First-principles data

formula; space group; functional; remark; formation energy [eV/atom]; expt.
inverse spinel magnesium orthostannate; Imma; MACE-MPA-0 (machine-learned potential); -; -2.42; -
Ge3SiO8; Cmmm; HSE06; -; -1.94; -
BaGa2Ge2O8; P21/c; RPBE; -; -1.89; -
KTl2AlF6; Fm-3m; r2SCAN; -; -2.98; -
TiSe5; Cmcm; r2SCAN; -; -0.64; -
Si3GeC2; Cmc21; r2SCAN; -; 0.03; -
Cs2GeS3; Cmce; r2SCAN+rVV10; -; -1.12; -
BaAgZnAl2; Imm2; BEEF-vdW; -; -0.22; -
NiPd4Al5; P4/mmm; PET-OMat-S (machine-learned potential); -; -0.82; -
Cu5Ag; Pmmm; r2SCAN; -; 0.07; -
Cd4Sb3AsBr4; Cm; MS1; doubtful: it includes the strain energy of another functional's geometry; -0.41; -
CaLaPS; R3m; r2SCAN+rVV10; -; -2.08; -
Ga5Al2NAs6; R3m; PBEsol; -; -0.24; -
Mn2PdO6; P-31m; r2SCAN+U+rVV10; -; -1.33; -
BS (boron monosulfide); P2/m; r2SCAN; -; -0.41; -
Zn2InGa; P4/mmm; rVV10; doubtful: it relaxed to a cell whose proportions differ from the given one's by over 8%; 0.09; -
Cd2Zn5S5Se2; R3m; PET-OMat-S (machine-learned potential); -; -0.72; -
Zn3Ga3Al; R-3; r2SCAN; -; 0.09; -
SiSe2 (silicon diselenide); I4/mcm; SCAN; doubtful: it includes the strain energy of another functional's geometry; -0.47; SiSe2 (Ibam): formation enthalpy = -0.61 eV/atom (298 K, thermochemical tables)
ScTe5; Cm; r2SCAN+rVV10; -; -0.50; -
Rb2MnI6; Fm-3m; r2SCAN+U+rVV10; -; -0.99; -
C14H22Cl4N2NiO10; P-1; r2SCAN+rVV10; -; -0.55; -
LiSr2PtO6; P21/c; r2SCAN; -; -1.79; -
In2Ga3AlAs6; P-4m2; PET-MAD-S 1.6 (machine-learned potential); -; -0.43; -